According to r2SCAN meta-GGA, orthorhombic Ag5IrLa6 (Cmmm) has a bulk elastic modulus of 60 GPa.
According to r²SCAN+rVV10, a sheet of As2O3 (C2) (2 layers) has a surface ionization energy of 6.17 eV.
At the r2SCAN meta-GGA level, MnPt6In (P4/mmm) shows a bulk elastic modulus of 222 GPa.
At the r²SCAN+rVV10 level, triclinic C16H28Mg3N2O24 (P-1) shows an electron m* (∥ c) of 2.0 m_e.
At the r2SCAN meta-GGA level, a (112) slab of tetragonal PdBaSi3 (I4mm) shows a surface formation energy of 0.76 J/m².
At the r²SCAN+rVV10 and r²SCAN level, monoclinic SnAg2BaSe2S2 (C2) shows a 11 component of the elastic stiffness tensor in Voigt notation of 60.9 GPa, a 12 component of the elastic stiffness tensor in Voigt notation of 31.5 GPa, a 13 component of the elastic stiffness tensor in Voigt notation of 34.1 GPa, a 22 component of the elastic stiffness tensor in Voigt notation of 51.1 GPa, a 23 component of the elastic stiffness tensor in Voigt notation of 33.7 GPa and a 33 component of the elastic stiffness tensor in Voigt notation of 72.6 GPa.
According to HSE06+BSE, monoclinic Ga3InS4 (Pm) has a RI at 589 nm (incl. excitons) of 3.359.
According to r2SCAN meta-GGA, monoclinic Zn3Co2La4 (P2/m) has a normalized volume derivative of the magnetic moment, (V/M)(dM/dV) of 1.17 and a K of 48.2 GPa.
At the evGW0 level, Ba2HgS5 (Pnma) (on the r2SCAN+rVV10 structure) shows a theoretical Eg^dir of 3.50 eV.
At the r2SCAN meta-GGA level, MAX-phase GaTi2N shows a mean formation energy of a set of vacancies of 2.27 eV.
At the vdW-DF-C09 level, tetragonal In5PtHf (P4/mmm) shows a V/N of 22.1 A^3/atom.
At the r²SCAN+D3(BJ) level, tetragonal OF2 (I4_1/amd) shows a softest optical mode frequency at q = 0 (negative if unstable) of 11.16 cm-1.
At the r2SCAN meta-GGA level, tetragonal Pd2LaSi2 (I4/mmm) shows a plasma frequency ωp of 5.24 eV, an rms electron group velocity at EF of 6.55 ×10⁵ m/s, an electrical resistivity times electron MFP of 12.1 ×10⁻¹⁶ Ω m², an ωp,min of 4.59 eV, a ħω_p (max) of 6.34 eV and a product of resistivity and electron mean free path along the most favourable axis of 8.61 ×10⁻¹⁶ Ω m².
At the r²SCAN+rVV10 level, orthorhombic UPt3Rb2Se6 (Fmmm) shows a theoretical band gap of 0.39 eV.
According to r²SCAN+rVV10 with HSE06 band edges, F-43m LiAlGe(110) on P63/mmc WSe2(0001) has a barrier height for holes going from LiAlGe to WSe2 of 1.09 eV and a barrier height for electrons going from WSe2 to LiAlGe of 0.000850 eV.
At the r²SCAN with HSE06 band edges level, interstitial F in tetragonal TiAg2F6 (P4_2/mnm) (remark: further charges may be stable; Its formation energy is below zero at every Fermi level, so either the crystal takes up this defect in bulk, or a competing phase that would limit it isn't listed) shows an emission bandwidth at room temperature for electron capture by a center of charge 0 of 0.61 eV.
According to HSE06 hybrid DFT, a vacancy on the Cu sublattice in tetragonal MgCu2SiS4 (I-42m) has an acceptor level (0/−) above Ev of 0.22 eV and an acceptor level (0/−) below Ec of 2.75 eV.
At the rev-vdW-DF2 level, Ta2O5 (C2/m) shows a V/N of 13.7 A^3/atom. As measured, Ta2O5 (Pmmm) has a volume of 12.73 Å³/atom (diffraction).
At the r2SCAN meta-GGA level, CaPdIn6 (P4/mmm) shows an avg. Bader charge (Ca) of 1.41 e, an avg. Bader charge (Pd) of -0.89 e and an avg. Bader charge (In) of -0.09 e.
According to r²SCAN+rVV10 shifted to the HSE06 gap, Cs2MnSiS4 (Fddd) has a long-wavelength index of refraction of 1.93, a high-frequency dielectric constant of 3.71, an optical constant n at 589 nm of 1.98, a birefringence in the long-wavelength limit of 0.111, a Δn at 589 nm of 0.126 and an Abbe number Vd of 26.
At the HSE06 hybrid DFT level, RhIr3S6 (R3) shows a formation energy from the elements of -0.62 eV atom⁻¹.
According to r2SCAN meta-GGA, rhombohedral Rh7Ca3B2 (R-3m) has a Ca 3d projected DOS at the Fermi level (states/eV per Ca atom) of 0.16, a Rh 4d projected DOS at the Fermi level (states/eV per Rh atom) of 0.82 and a B 2p projected DOS at the Fermi level (states/eV per B atom) of 0.20.
At the r2SCAN meta-GGA level, CaPd(CO3)2 (R-3) shows a 15 component of the elastic stiffness tensor in Voigt notation of -5.4 GPa.
According to r2SCAN meta-GGA, triclinic KC4N3 (P-1) has an electron effective mass along an axis tilted 23 degrees from [10−1] of 5.5 m_e, an electron effective mass m* along a direction tilted 19° from the reciprocal axis b* of 11 m_e and an electron effective mass along an axis tilted 25 degrees from [101] of 15 m_e.
According to r²SCAN+rVV10 with HSE06 band edges, Sr2NBr(10-14) grown on BaB2Se6(001) has a barrier height for holes going from Sr2NBr to BaB2Se6 of 1.20 eV and a barrier height for electrons going from BaB2Se6 to Sr2NBr of 1.49 eV.
At the r2SCAN meta-GGA level, tetragonal GaIr3W2 (P4/mmm) shows an unscreened plasma energy of the conduction electrons of 5.99 eV, a minimum principal-axis bare plasma energy ħω_p,min of 4.97 eV, a fraction of incident sunlight absorbed by an opaque specimen of 40 %, a daylight transmittance of a 10 nm film of 15 %, a spectral width of the hyperbolic regime of 0.00 eV and an interband ε2 averaged over 800–2500 nm of 31.
At the r2SCAN meta-GGA level, a (01-12) slab of trigonal BaZn3B2O6F2 (P-3) (terminated by ZnO2F over O) shows a surface formation energy of 0.77 J/m².
According to r2SCAN meta-GGA, hexagonal Ga3Sc10Te3 (P-62m) has a density of states at the Fermi level of 0.57 per eV per atom.
According to r2SCAN meta-GGA, orthorhombic Hf2GdLaO7 (Imma) has a VB1–VB2 splitting in the spin channel of the VBM of 0.00 eV.
According to r²SCAN+rVV10, PtSn3S8 (R-3m) has an exfoliation energy per unit area of 15.8 meV/Å^2, a per-atom exfoliation energy of 60 meV/atom and an exfoliation energy relative to a lower-energy bulk stacking of 17.7 meV/Å^2.
At the r²SCAN+U+rVV10 shifted to the HSE06 gap level, orthorhombic VIBr3 (Pmn2_1) shows a theoretical energy difference ΔE (absorption onset minus band gap) of 0.16 eV, a lowest photon energy with direct absorption coefficient α_dir ≥ 10 μm⁻¹ of 1.90 eV, an α_dir(589 nm) of 0.44 per μm and an ideal PCE at 0.5 μm absorber thickness (direct transitions only) of 21.3 %.
According to GW (G0W0 from HSE06), InGa2BP4 (R3m) has a theoretical band gap of 1.09 eV.